Calculated properties

| compound | space group | system | functional | result | experimental value |
|---|---|---|---|---|---|
| antifluorite dipotassium monosulfide | - | - | DFT-PBEsol | lowest zone-centre optic mode frequency (negative when imaginary) 128.5 1/cm; lattice thermal conductivity at room temperature, averaged over x, y and z 3.864 W/(m·K); isotropic average of the lattice thermal conductivity tensor at room temperature in the absence of isotopic disorder 3.892 W/(m·K) | - |
| rutile germanium(IV) oxide | - | - | DFT-PBEsol | lowest zone-centre optic mode frequency (negative when imaginary) 147.5 1/cm | - |
| D022 titanium trialuminide | - | +0.8% uniaxial deformation along [001] | PET-MAD-S 1.6 (machine-learned potential) | lowest zone-centre optic mode frequency (negative when imaginary) 200.9 1/cm | - |
| CaF₂ (calcium difluoride) | Fm-3m, #225 | P = 2 GPa | DFT-PBEsol | lowest zone-centre optic mode frequency (negative when imaginary) 268.1 1/cm; lattice thermal conductivity at room temperature, averaged over x, y and z 11.69 W/(m·K); isotropic average of the lattice thermal conductivity tensor at room temperature in the absence of isotopic disorder 11.76 W/(m·K) | CaF2 (cubic, Fm-3m) at ambient pressure: thermal conductivity = 10 W/(m K) |
| BiRuTi₂O₆ | R3, #146 | - | PET-OMat-S (machine-learned potential) | lowest zone-centre optic mode frequency (negative when imaginary) 65.95 1/cm | - |
| ordered Zr₀.₇₅Hf₀.₂₅N | Cmmm, #65 | - | DFT-PBEsol | lowest zone-centre optic mode frequency (negative when imaginary) 135.5 1/cm; electron-phonon coupling strength λ 0.693; mean free path of electrons at room temperature 5.838 nm | - |
| CoAgAl₃ | P3m1, #156 | - | EAM (force field) | lowest zone-centre optic mode frequency (negative when imaginary) 85.02 1/cm | - |
| CdIn₂ | Fm-3m, #225 | - | DFT (LDA) | lowest zone-centre optic mode frequency (negative when imaginary) 93.10 1/cm | - |
| Ba₂CaN₂ | I4/mmm, #139 | - | DFT-PBEsol | lowest zone-centre optic mode frequency (negative when imaginary) -105.5 1/cm | - |
| delafossite copper(I) gallium oxide | R-3m, #166 | P = 5 GPa | DFT-PBEsol | lowest zone-centre optic mode frequency (negative when imaginary) 126.5 1/cm; κ_lat ⊥ c at room temperature 26.56 W/(m·K) | - |
| Al₂BAs₃ | I-4m2, #119 | under biaxial strain of -1.5% in the (110) plane | DFT-PBEsol | lowest zone-centre optic mode frequency (negative when imaginary) 76.27 1/cm; lattice thermal conductivity at room temperature, averaged over x, y and z 37.20 W/(m·K); κ_lat ⊥ c at room temperature 43.95 W/(m·K); isotropic average of the lattice thermal conductivity tensor at room temperature in the absence of isotopic disorder 37.58 W/(m·K) | - |
| δ′-niobium(III) nitride | P6₃/mmc, #194 | under biaxial strain of +1% in the (0001) plane | SevenNet-0 (machine-learned potential) | lowest zone-centre optic mode frequency (negative when imaginary) 109.8 1/cm | - |
| HfGeN₂ | P-6m2, #187 | - | DFT-PBEsol | lowest zone-centre optic mode frequency (negative when imaginary) -257.1 1/cm | - |
| AlBN₂ | P3m1, #156 | - | DFT-PBEsol | lowest zone-centre optic mode frequency (negative when imaginary) 301.5 1/cm; lattice thermal conductivity at room temperature, averaged over x, y and z 31.79 W/(m·K); κ_lat ⊥ c at room temperature 26.49 W/(m·K); c-axis phonon thermal conductivity κ_ph at room temperature 42.41 W/(m·K); isotropic average of the lattice thermal conductivity tensor at room temperature in the absence of isotopic disorder 32.08 W/(m·K) | - |
| YCoPb₅ | P4/mmm, #123 | - | PET-OMat-S (machine-learned potential) | lowest zone-centre optic mode frequency (negative when imaginary) 16.18 1/cm | - |
| HfMoN | P3m1 | - | DFT-PBEsol | lowest zone-centre optic mode frequency (negative when imaginary) 140.1 1/cm | - |
| Be (beryllium) | P6₃/mmc, #194 | P = 2.5 GPa | DFT-r2SCAN | lowest zone-centre optic mode frequency (negative when imaginary) 480.3 1/cm; phonon contribution to the c-axis resistivity at room temperature 3.693 micro-ohm cm; electron-phonon coupling strength λ 0.161 | Be (P63/mmc) at ambient pressure: electron–phonon coupling constant = 0.23 (by McMillan's formula, from measured Tc with mu* = 0.13); Be (hexagonal, P63/mmc) at ambient pressure: resistivity = 4.3 μΩ cm (single crystal, along c, 298 K) |
| CoAgAl₂ | Fm-3m, #225 | - | PET-OMat-S (machine-learned potential) | lowest zone-centre optic mode frequency (negative when imaginary) 123.3 1/cm | - |
| W2Ge3 | I4/mmm | - | PET-OMAD-S (machine-learned potential) | lowest zone-centre optic mode frequency (negative when imaginary) 84.44 1/cm | - |
| MgAgP | F-43m, #216 | - | DFT (LDA) | lowest zone-centre optic mode frequency (negative when imaginary) 187.0 1/cm | - |
| GaAlN2 | P-6m2 | - | DFT (LDA) | lowest zone-centre optic mode frequency (negative when imaginary) -288.6 1/cm; average high-frequency dielectric constant 5.391 | Al0.5Ga0.5N (alloy, P63mc): electronic permittivity = 4.4 (film, in the basal plane, infrared ellipsometry) |
| wurtzite cadmium monosulfide | P6₃mc, #186 | - | DFT-PBEsol | lowest zone-centre optic mode frequency (negative when imaginary) 44.15 1/cm; lattice thermal conductivity at room temperature, averaged over x, y and z 13.75 W/(m·K); κ_lat ⊥ c at room temperature 13.39 W/(m·K); c-axis phonon thermal conductivity κ_ph at room temperature 14.47 W/(m·K); isotropic average of the lattice thermal conductivity tensor at room temperature in the absence of isotopic disorder 14.48 W/(m·K) | thermal conductivity = 0.2 W/(cm K) (300 K), thermal conductivity = 14 W/(m K) (greenockite, in the basal plane), thermal conductivity = 0.2 W/(cm K) (wurtzite, along c) |
| cubic boron monoarsenide | - | -0.75% uniaxial deformation along [110] | DFT-PBEsol | lowest zone-centre optic mode frequency (negative when imaginary) 691.8 1/cm; lattice thermal conductivity at room temperature, averaged over x, y and z 1181 W/(m·K); isotropic average of the lattice thermal conductivity tensor at room temperature in the absence of isotopic disorder 1350 W/(m·K) | unstrained BAs (zincblende, F-43m): thermal conductivity = 1200 W/(m K) (single crystal, two-step CVT growth) |
| TiWAlC | P-6m2, #187 | - | PET-OMAD-S (machine-learned potential) | lowest zone-centre optic mode frequency (negative when imaginary) 67.68 1/cm | - |
| TiTa₂Al | P4/mmm, #123 | - | DFT-r2SCAN | lowest zone-centre optic mode frequency (negative when imaginary) 112.7 1/cm | - |
| GaAl₂P₂As | I-4m2, #119 | - | PET-OMat-S+D3(BJ) (machine-learned potential) | lowest zone-centre optic mode frequency (negative when imaginary) 90.65 1/cm; lattice thermal conductivity at room temperature, averaged over x, y and z 41.87 W/(m·K); κ_lat ⊥ c at room temperature 46.73 W/(m·K); isotropic average of the lattice thermal conductivity tensor at room temperature in the absence of isotopic disorder 42.74 W/(m·K) | - |
| Hf₅CN₄ | I4/m, #87 | - | PET-OMAD-S (machine-learned potential) | lowest zone-centre optic mode frequency (negative when imaginary) 133.0 1/cm | - |
| cubic BaCl2 | Fm-3m | at 2 GPa | DFT-PBEsol | lowest zone-centre optic mode frequency (negative when imaginary) 150.5 1/cm; lattice thermal conductivity at room temperature, averaged over x, y and z 5.304 W/(m·K); isotropic average of the lattice thermal conductivity tensor at room temperature in the absence of isotopic disorder 5.378 W/(m·K) | - |
| Ca₃BN₃ | P4/mmm, #123 | - | DFT-PBE | lowest zone-centre optic mode frequency (negative when imaginary) 109.7 1/cm | - |
| Mg₃P₂ (trimagnesium diphosphide) | P-3m1, #164 | - | DFT-PBEsol | lowest zone-centre optic mode frequency (negative when imaginary) 161.3 1/cm; average high-frequency dielectric constant 9.355; long-wavelength refractive index n_∞ averaged over polarisation directions 3.059 | - |
| AgSb | P-6m2, #187 | - | PET-MAD-S 1.6 (machine-learned potential) | lowest zone-centre optic mode frequency (negative when imaginary) 53.51 1/cm | - |
| CuRu₃ | P4/mmm, #123 | - | DFT-PBE | lowest zone-centre optic mode frequency (negative when imaginary) 135.5 1/cm | - |